Simulation summary

rhombohedral CNNaO [R3m] by DFT-LDA -> E_form -1.1 eV/atom; vs lab value: formation enthalpy -405 kJ/mol (298.15 K, critically evaluated thermochemical data)
trigonal N2SrZn2 [P-3m1], (11-20) surface plane, 3.6 Å film by r2SCAN meta-GGA -> calculated smallest direct gap 0.669 eV; vs lab value: bulk N2SrZn2 (P-3m1): band gap 1.6 eV (powder)
cubic BeMo3 [Pm-3n] by r2SCAN meta-GGA -> mean atomic volume 14 Å³/atom
NaFe2O4 [Cm] by r2SCAN meta-GGA -> maximum local magnetic moment 3.68 μB, magnetization 0.00 T, magnetic energy difference ΔE = E_other − E_FM (lowest-energy other order) -172 meV per magnetic atom
rhombohedral COTi2 [R-3m], on the lattice of Ti2CN by GGA-PBEsol -> phonon-induced electrical resistivity parallel to the basal plane at room temperature 10.19 μΩ cm, phonon-induced electrical resistivity in the c direction at room temperature 25.70 μΩ cm, e-ph coupling constant 0.402, mean free path of electrons at room temperature 6.908 nm
triclinic Br11Ge4Li3 [P-1] by r2SCAN meta-GGA -> E_form -0.9 eV/atom
Rh3B [Cmcm] by r2SCAN meta-GGA -> maximum local magnetic moment 0.42 μB, magnetization 0.30 T, absolute DOS spin polarization at E_F 4 %, magnetic energy difference ΔE = E_other − E_FM (lowest-energy other order) 6 meV per magnetic atom
hexagonal AgBaP [P6_3/mmc] by r2SCAN meta-GGA -> E_form -0.9 eV/atom